When orthorhombic dibarium silicate [Pnma, no. 62] (using the r²SCAN-relaxed structure) is calculated with G0W0 from PBE, the calculated lowest direct bandgap is 7.19 eV. We ran r²SCAN+rVV10 and r²SCAN on rhombohedral AgScTe₂ [R3m, no. 160] and found that its highest longitudinal piezoelectric constant e is 0.30 C/m², its longitudinal piezoelectric d constant maximised over direction is 12.5 pC/N, its largest piezoelectric shear constant d is 23.5 pC/N, its hydrostatic d coefficient magnitude is 2.4 pC/N, its longitudinal g_max is 73.3 mV m/N and its max. thickness-mode k² is 0.8 %. When a (101̄1)-oriented surface of trigonal Hf₂TaW₃ [P3̄m1, no. 164] is calculated with r²SCAN, the γ_surf is 2.6 J m-2. We ran HSE06 on triclinic CuH₂C₁₀O₄F₁₂ [P1̄, no. 2] and found that its calculated band gap E_g is 3.8 eV. When S vacancy (V_S) diffusion in monoclinic SSc₄Se₂Si [P2/m, no. 10] (path: the easiest) is calculated with r²SCAN on a learned potential's paths, the migration energy barrier is 3.01 eV. When monoclinic IrSbSe₄ [C2/m, no. 12] is calculated with r²SCAN+rVV10, the exfoliation energy is 19.2 meV/Å², the energy cost per atom of exfoliating a layer is 78 meV/atom and the exfoliation energy E_exf referenced to a more stable stacking sequence is 19.7 meV/Å². When rucklidgeite (Bi₂PbTe₄) is calculated with r²SCAN with spin–orbit coupling (remark: The undoped crystal's own electrons and holes change the coefficient by 10 μV/K or more up to 10¹⁹ per cm³ at 300 K, up to 10²⁰ at 600 K and up to 10²⁰ at 900 K, and the second set's often at heavier doping and lower temperature too. Those values hang on the gap, and on giving electrons and holes the same relaxation time. r2SCAN usually makes a gap too narrow. HSE06 gives these bands a gap of 0.11 eV), the intrinsic S_aa(600 K) is 26 μV K⁻¹, the intrinsic S_aa(900 K) is 20 μV K⁻¹, the intrinsic S_cc(300 K) is 320 μV K⁻¹, the intrinsic S_cc(600 K) is 290 μV K⁻¹ and the intrinsic S_cc(900 K) is 227 μV K⁻¹. When monoclinic As₂SSb₂SeTe₄ [P2/m, no. 10] is calculated with rVV10, the bulk modulus B_0 is 36 GPa. We ran r²SCAN-L on trigonal platinum ditelluride (PtTe₂) [P3̄m1, no. 164] ([112̄0] axis strained uniaxially by -0.5%) and found that its calculated band gap E_g is 0.0 eV. Experiment gives PtTe2 (layered 1T, P-3m1) a band gap of 0.5 eV (monolayer, scanning tunneling spectroscopy). When electrons as charge carriers in rhombohedral AlLu₃O₆ [R3̄, no. 148] is calculated with HSE06 with spin–orbit coupling, the largest ratio of power factor to scattering time at 300 K is 2.6 ×10¹⁰ W/(m K² s), the largest ratio of power factor to scattering time at 600 K is 7.4 ×10¹⁰ W/(m K² s) and the largest ratio of power factor to scattering time at 900 K is 13 ×10¹⁰ W/(m K² s). When tetragonal GaPt₄Sn₃Sr₂ [P4̄m2, no. 115] is calculated with r²SCAN, the magnitude of the Ga quadrupole coupling constant is 5.43 MHz and the highest nuclear quadrupole resonance frequency of gallium is 2.72 MHz. We ran r²SCAN on monoclinic ScSi₂Zn₂ [C2/m, no. 12] and found that its mean Bader charge on scandium atoms is 1.55 e, its mean Bader charge on zinc atoms is 0.05 e and its mean Bader charge on silicon atoms is -0.83 e. When orthorhombic Cl₃NPu₂ [Ibam, no. 72] is calculated with r²SCAN, the formation energy relative to the convex hull is 1 meV/atom, the cohesive energy (E_coh) is 4.74 eV/atom, the ρ_calc is 7.35 g/cm^3 and the heat of formation with spin-orbit effects included is -2.166 eV/atom. When the (Sb_Sn–Sb_Sn) defect complex in cassiterite (tin(IV) oxide) is calculated with HSE06, the magnetic moment (q = +2) is 0 μB. When monoclinic ClTe [C2/m, no. 12] is calculated with r²SCAN+rVV10, the formation energy relative to the convex hull is 29 meV/atom, the cohesive energy (E_coh) is 2.40 eV/atom, the ρ_calc is 4.61 g/cm^3 and the heat of formation with spin-orbit effects included is -0.484 eV/atom. We ran r²SCAN+U on tetragonal GaMnO₆Ta [P4₂nm, no. 102] (T/K = 600) and found that its frequency ω at which the normalized cumulative κ_L of 100 nm grains reaches 50% is 91 1/cm and its frequency ω at which the normalized cumulative κ_L of 100 nm grains reaches 90% is 300 1/cm. We ran r²SCAN on orthorhombic B₂Cs₂LaLiO₆ [Pbcm, no. 57] (T/K = 300) and found that its lattice contribution to the thermal conductivity is 0.94 W m⁻¹ K⁻¹, its monoisotopic lattice thermal conductivity is 0.95 W m⁻¹ K⁻¹, its lattice contribution to the thermal conductivity with 100 nm grains is 0.82 W m⁻¹ K⁻¹, its lattice thermal diffusivity α_L is 0.51 mm²/s and its volumetric heat capacity at constant volume is 1.85 MJ/(m³ K). We ran r²SCAN on Hf3CdB4 [R-3m] and found that its total magnetic moment per atom is 0.0 μ_B/atom. We ran r²SCAN on monoclinic Cu₂NiTi [P2₁/m, no. 11] and found that its minimum pair distance r_min around Ni sites is 2.411 Å. We ran r²SCAN on triclinic FeLaN₃ [P1̄, no. 2] and found that its electric field gradient V_zz at La is 8.06 ×10²¹ V/m², its EFG asymmetry parameter η at the La site is 0.71, its magnitude of the La quadrupole coupling constant is 40.1 MHz, its highest nuclear quadrupole resonance frequency of lanthanum is 8.14 MHz, its electric field gradient V_zz at Fe is -6.40 ×10²¹ V/m² and its EFG asymmetry parameter η at the Fe site is 0.51. We ran PBEsol on tetragonal CoIrSnTi [I4̄m2, no. 119] and found that its elastic tensor component C44 is 82.54 GPa, its VRH Poisson's ratio is 0.334, its polycrystalline P-wave velocity is 5.181 km s⁻¹, its polycrystalline shear wave velocity is 2.589 km s⁻¹ and its elastic-constant Debye temperature T_D is 354.1 K. We ran r²SCAN on orthorhombic IrScSn₂ [Cmcm, no. 63] and found that its modulus of rigidity is 39.5 GPa, its modulus of elasticity is 107 GPa, its Poisson's ratio ν is 0.35, its ρ_calc is 9.65 g/cm^3, its bulk modulus B is 121 GPa and its A_U is 1.2. We ran HSE06 on FeI2Cl2 [Cmmm] and found that its calculated band gap E_g is 0.0 eV. We ran r²SCAN on rhombohedral Ag₂F₁₂Hf₃O [R3̄m, no. 166] and found that its ⟨V_Bader⟩(Ag) is 19.5 Å³, its ⟨V_Bader⟩(Hf) is 9.2 Å³, its ⟨V_Bader⟩(O) is 12.4 Å³ and its ⟨V_Bader⟩(F) is 12.2 Å³.